DFT results

| crystal | symmetry | case | method | remark | result | measured |
|---|---|---|---|---|---|---|
| hexagonal FeGe | P6/mmm | -1.2% uniaxial strain along [1-100] | PET-OMat-S (machine-learned potential) | - | lowest zone-center optical phonon frequency (negative if imaginary) 136.8 cm⁻¹ | - |
| Sc2NiAl intermetallic | P4/mmm, tetragonal | - | DFT-HSE06 | - | volume 17.6 Å3/atom | - |
| La3Ir8In | R3m | Ge substituting for In, 1 in 4 | DFT-r2SCAN | - | near-Fermi-level density of states (DOS, window half-width ≈ 0.4 eV) 0.811 states/eV per atom | - |
| AlAs (aluminum arsenide) | - | Si-Si pair (SiAl–SiAl) | DFT-HSE06 | - | net spin moment at charge +2 0 Bohr magnetons; net spin moment at charge 0 0 Bohr magnetons | - |
| BaSrCu10 intermetallic | Pmmm, orthorhombic | - | DFT-r2SCAN | - | volume 16.1 Å3/atom | - |
| MgZn2-type Al2Hf(10-11) slab | - | terminated by 2 Al, with Al beneath and, on the other side, Hf-terminated, with HfAl beneath | DFT-r2SCAN | - | average surface energy 1.85 J/m²; mean direction-averaged surface stress (tensile positive) 2.5 N/m | - |
| Cu2SSe2Sn | Cc, monoclinic | temperature: 300 | DFT-HSE06 | - | HSE06 lattice thermal conductivity κ_lat in the c direction at 300 K from the phonon Boltzmann equation 2.44 W/m-K | - |
| C15 HfV2 | Fd-3m | - | DFT-r2SCAN | - | lowest zone-center optical phonon frequency (negative if imaginary) -145.2 cm⁻¹ | - |
| K2TaCl6 | Fm-3m | - | PBEsol+U | has imaginary modes; without LO-TO splitting | top zone-centre optical mode 340 cm⁻¹ | - |
| Mo2Ga | I4/mmm | - | PET-MAD-S 1.6 (machine-learned potential) | - | K0 164 GPa | - |
| MoRhCu intermetallic | Imm2, orthorhombic | - | DFT-r2SCAN | - | imaginary dielectric function ε2 (interband only) at 3 eV 28; imaginary dielectric function ε2 (interband only) at 5 eV 9.4 | - |
| NaVBr6 (sodium vanadium bromide) | F-43m, cubic | - | rSCAN | - | computed smallest valence-to-conduction band gap at the same k-point 0.334 eV | - |
| Cu3VO4 (copper vanadium oxide) | I-42m, tetragonal | - | DFT-HSE06 | - | optical dielectric constant 6.89; refr. index 2.62; birefringence 0.047; normal-incidence reflectance below the band gap 0.201; high-frequency polarizability α∞ 14.5 Å³ per formula unit | - |
| BrLi6O5P | F-43m, cubic | conduction electrons | HSE06+SOC | - | Seebeck coefficient S at T = 900 K and doping concentration 1e+18 cm⁻³ -558 μV/K; Seebeck coefficient S at T = 900 K and doping concentration 1e+19 cm⁻³ -361 μV/K; Seebeck coefficient S at T = 900 K and doping concentration 1e+20 cm⁻³ -176 μV/K | - |
| Ni2Al2Se5 | P-3m1 | sheet, 2 layers | rVV10 | not the ground state; doubtful | cleavage energy 0.33 J/m² | - |
| La5ZnAl4 intermetallic | P4/mmm, tetragonal | - | DFT-r2SCAN | - | N_5d(EF) of La in states/(eV·La atom) 0.71; N_4f(EF) of La in states/(eV·La atom) 0.093; N_3d(EF) of Zn in states/(eV·Zn atom) 0.018; N_3p(EF) of Al in states/(eV·Al atom) 0.34 | - |
| BaPd2Ga5 intermetallic | Immm, orthorhombic | - | DFT-r2SCAN | - | EFG tensor eigenvalue Vzz for Ba 8.03 ×10²¹ V/m²; asymmetry parameter η of the Ba EFG tensor 0.07; magnitude of CQ(Ba) 45.8 MHz; highest zero-field quadrupole resonance frequency of the Ba nuclei 22.9 MHz | - |
| BaIn2Se4 (barium indium selenide) | Cccm, orthorhombic | - | r2SCAN+rVV10 | - | band center ε_4p − E_VBM of occupied Se states -1.53 eV | - |
| ZrTi2Ni6 intermetallic | P-1, triclinic | - | DFT-r2SCAN | - | imaginary dielectric function ε2 (interband only) at 3 eV 25; imaginary dielectric function ε2 (interband only) at 5 eV 10 | - |
| C14H14N2O4S | P-1 | - | DFT-HSE06 | - | computed smallest direct band-gap energy Eg,dir 2.82 eV; computed band gap including spin-orbit coupling 2.78 eV | - |
| MnPa2MoO8 (manganese protactinium molybdenum oxide) | I-4m2, tetragonal | - | r2SCAN+U | - | energy separation between the spin-up and spin-down valence band maxima 0.79 eV; energy of the other spin channel's band edge above the conduction band minimum 0.06 eV | - |
| UOS | P213 | - | DFT-r2SCAN | - | volume 18.7 Å3/atom | UOS (P4/nmm): volume = 16.48 Å³/atom (diffraction) |
| Li5(O2)6 | P2/m | - | DFT-r2SCAN | the magnetic order is undecided | maximum atomic magnetic moment μ_max 0.45 Bohr magnetons; Js 0.48 T; magnitude of the spin polarisation of the Fermi-level density of states 100 %; energy gain of the FM state over the most stable alternative spin configuration 10 meV per magnetic atom | - |
| Pt2AgGa intermetallic | P4/mmm, tetragonal | - | DFT-r2SCAN | - | near-Fermi-level density of states (DOS, window half-width ≈ 0.2 eV) 0.218 states/eV per atom; average Fermi velocity 11.02 10⁵ m/s; free-carrier plasma energy averaged over all directions 6.929 eV; basal-plane Drude plasma energy ħω_p 6.543 eV; unscreened plasma frequency along c 7.644 eV; ρ × λ (directional average) 12.20 10⁻¹⁶ Ω m² | - |